Computed values

HgAg₂GeF₈ (P2/m, No. 10) | r²SCAN+D4 | volume 15 Å³ per atom
Eu₂O₅C (Cmcm, No. 63) | r2SCAN | volume 13 Å³ per atom
ordered MgS₀.₅Te₀.₅ (P4/mmm, No. 123) | optB88-vdW | volume 23 Å³ per atom
potassium hexafluoroarsenate (F4̄3m, No. 216) | r²SCAN+rVV10 | volume 16 Å³ per atom [expt.: KAsF6 (R-3): volume 14.17 Å³/atom (291 K, diffraction)]
NaGaTe2 (I4/mcm) | r²SCAN+rVV10 | volume 28 Å³ per atom
NbAlCa₂O₆ (R3̄, No. 148) | r2SCAN | volume 11 Å³ per atom
NaGdCuI5 (C2) | r2SCAN | volume 38 Å³ per atom
CuSi2P2 (Cm) | r2SCAN | volume 18 Å³ per atom
Al₂InPAs₂ (I4̄m2, No. 119), (001) in-plane biaxial strain of -0.75% | PBEsol | volume 23 Å³ per atom
antifluorite magnesium silicide, ε_[001] = -1.5%, uniaxial | PBE | volume 21 Å³ per atom [expt.: unstrained Mg2Si (Fm-3m): volume 21.34 Å³/atom (diffraction)]
Na₂KSb (Fm3̄m, No. 225) | HSE06 | volume 29 Å³ per atom
WZrSi₂ (P6̄m2, No. 187) | PBEsol | volume 17 Å³ per atom
Tl4WO5 (I4) | HSE06 | volume 19 Å³ per atom
InPd₂Pr (Fm3̄m, No. 225) | r2SCAN | volume 21 Å³ per atom
KSbS₂ (C2/c, No. 15) | r2SCAN | volume 30 Å³ per atom
TbCo2Ge2 (I4/mmm) | PBE | volume 16 Å³ per atom [expt.: volume 15.99 Å³/atom (diffraction)]
zincblende magnesium selenide (F4̄3m, No. 216) | PBE | volume 27 Å³ per atom
B₂AsN (P4̄m2, No. 115) | PBEsol | volume 9 Å³ per atom
InCuAu₂ (P3m1, No. 156) | r2SCAN | volume 18 Å³ per atom
MoNbCN (P3m1, No. 156) | revPBE | volume 11 Å³ per atom
Al₃P₂N (Cmc2₁, No. 36) | PBEsol | volume 16 Å³ per atom
Ca2Cl3Br (P3m1) | PBE+D3(BJ) | volume 29 Å³ per atom
K₂RbF₇ (C2/m, No. 12) | r²SCAN+rVV10 | volume 16 Å³ per atom
TiGaAlGe (I-4m2) | r2SCAN | volume 15 Å³ per atom
ordered Cd₀.₅Hg₀.₅Te (P3m1, No. 156) | PBEsol | volume 35 Å³ per atom
iron(II,III) oxide (Imma, No. 74) | r²SCAN+U+rVV10 | volume 11 Å³ per atom [expt.: Fe3O4 (Fd-3m): volume 10.60 Å³/atom (298 K, diffraction)]
IrP₃H₆ (P3̄1m, No. 162) | r2SCAN | volume 14 Å³ per atom
delafossite copper aluminum oxide (R3̄m, No. 166) | vdW-DF-cx | volume 10 Å³ per atom [expt.: volume 10.04 Å³/atom (diffraction)]
MnAcO₃ (Imma, No. 74) | r²SCAN+U | volume 13 Å³ per atom
NbCu₂NaS₄ (P4̄2m, No. 111) | r²SCAN+rVV10 | volume 24 Å³ per atom [expt.: NbCu2NaS4 (Ama2): volume 23.76 Å³/atom (293 K, diffraction)]
TiCs₂SiS₆ (P1̄, No. 2) | r²SCAN+rVV10 | volume 29 Å³ per atom
Cs3Pb2Br2Cl5 (I4/mmm) | r²SCAN+rVV10 | volume 38 Å³ per atom